Simulation summary

calcite-type LuBO₃ by r2SCAN => calculated band gap 5.75 eV
YMn2O5 (Pbam) by HSE06 => calculated band gap 3.18 eV [expt.: optical gap 1.21 eV]
orthorhombic ordered In₀.₂Al₀.₈N (Imm2) by HSE06 => calculated band gap 3.42 eV [expt.: In0.2Al0.8N (alloy, P63mc): band gap 4.44 eV (film, in the basal plane, 300 K, spectroscopic ellipsometry)]
rhombohedral Co1 Na1 O6 Sr3 (R3̄c) by HSE06 => calculated band gap 2.15 eV
NiGe2 (Cmce), +0.75% shear strain between [100] and [010] by r2SCAN => calculated band gap 0.00 eV
Co2Si (Pnma) by r2SCAN => calculated band gap 0.00 eV [expt.: band gap 0 eV (metallic, no gap)]
cubic H6 Na1 Ru1 Y1 (F4̄3m), (111) in-plane biaxial strain of -2.4% by r2SCAN => calculated band gap 2.96 eV
SiF4 (I-43m) by HSE06 => calculated band gap 10.31 eV